First-principles data

Task: estimate the r²SCAN+D3(BJ) result for Cr2Te2BrI (space group Pmm2).
Answer: lattice parameter a 3.828 Å, b lattice parameter 5.460 Å, cell length c 8.068 Å, theoretical density 5.574 g/cm³, avg. NN distance r_NN 2.658 Å and average layer-to-layer distance 8.068 Å

Experimentally, Li3N (P6/mmm) has a = 3.677, c = 3.881 Å (diffraction).
Q: What does vdW-DF3-opt2 give for Li3N (space group P6/mmm)?
A: The lattice parameter a is 3.612 Å and the cell length c is 3.850 Å.

Q: What does r²SCAN+D3(BJ) give for C6H4Br2O2S (space group Pc)?
A: The lattice parameter a is 3.964 Å, the b lattice parameter is 11.16 Å, the cell length c is 9.711 Å, the theoretical density is 2.456 g/cm³, the avg. NN distance r_NN is 1.342 Å and the β angle of the conventional unit cell is 109.2 °.

Q: What does r2SCAN give for SnCa2Ba (space group Cmcm)?
A: The lattice parameter a is 5.169 Å, the b lattice parameter is 13.58 Å, the cell length c is 9.122 Å, the theoretical density is 3.487 g/cm³, the avg. NN distance r_NN is 3.384 Å and the shortest interatomic distance is 3.253 Å.